| Formula | Symmetry | System | Functional | Result | experiment |
|---|---|---|---|---|---|
| barium gold germanide BaAu2Ge2 | I4/mmm | - | DFT-PBEsol | logarithmic mean energy of the phonons that couple 5.1 meV; London penetration depth without defects 51 nm; coherence length without defects 323 nm; spread of the superconducting gap over the Fermi surface 43 %; product of λ and the phonons' mean square energy 75 meV² | - |
| intermetallic VMnCoGa | F-43m | - | DFT-r2SCAN | formation energy -0.19 eV per atom | - |
| K3SbO4 | P2/c | interstitial O (O_i) | DFT-r2SCAN | binding energy of one added O atom -0.15 eV; volume that one added O atom takes up 13.4 Å³; change of the cell's net moment with one O atom added 0.00 μB | - |
| lanthanum iron rhodium oxide La2FeRhO6 | R-3 | - | r2SCAN+U | magnetic moment 0.00 μB per atom | - |
| cesium manganese telluride CsMnTe2 | I-42d | - | DFT-PBE | calculated least direct gap 0.18 eV | - |
| C15 LaPt2 | Fd-3m | - | DFT-PBEsol | lattice constant a 7.747 Å; density 15.12 g/cm³; mean distance to the nearest neighbour 2.897 Å | a = 7.781 Å (diffraction) |
| cesium iron oxide CsFeO3 | P63/mmc | - | r2SCAN+U | largest atomic moment 2.65 μB; magnetisation 0.00 T; lead of parallel spins over the best other order -152 meV per magnetic atom | - |
| Ga5Te6Cl3 | Pm | - | r2SCAN+rVV10, averaged at 300 K | mean hole mass 0.77 mₑ | - |
| barium niobium oxide Ba3Nb4O12 | P4/mmm | - | DFT-HSE06 | band gap by HSE06 0.00 eV | - |
| hafnium tantalum nitride HfTaN2 | P-6m2 | constrained to the HfMoN2 lattice | PBE+SOC | density of states within about 0.2 eV of the Fermi level 0.287 states/eV per atom; mean Fermi velocity 5.179 10⁵ m/s | - |
| Tm2CO | Fd-3m | - | DFT-r2SCAN | volume 14.3 Å³ per atom | - |
| lithium manganese hydride LiMnH2 | R-3m | - | DFT-r2SCAN | magnetic moment 0.00 μB per atom | - |